r²SCAN run on Sr10P6O24S (P-3, trigonal) finished: volume per atom = 14.7 A^3/atom; vs expt.: volume 14.65 Å³/atom (diffraction)
r2SCAN+rVV10 run on CeTe3 (Cmcm, orthorhombic) finished: volume per atom = 31.3 A^3/atom; vs expt.: CeTe3 (Ama2): volume 31.13 Å³/atom (diffraction)
MACE-MPA-0 (machine-learned potential) run on GeSi3 (C2/m) finished: volume per atom = 21.1 A^3/atom
r²SCAN run on In4AuIr (P4/mmm, tetragonal) finished: volume per atom = 22.4 A^3/atom
PET-MAD-S 1.6+D3(BJ) (machine-learned potential) run on ordered Rb0.8Li0.2H (R-3m, rhombohedral) finished: volume per atom = 21.8 A^3/atom
r²SCAN run on Fe3Ir (R-3m) finished: volume per atom = 12.8 A^3/atom
r²SCAN run on Y6Mg5Ag (Cmmm) finished: volume per atom = 27.0 A^3/atom
r²SCAN run on Ga4Co2Y3 (C2/m, monoclinic) finished: volume per atom = 19.5 A^3/atom